Table 2. Atomic electron affinity of some elements
Element	EA (eV)
gold	2.31
mercury	unbound
thallium	0.32
lead	0.36
bismuth	0.94
astatine	2.42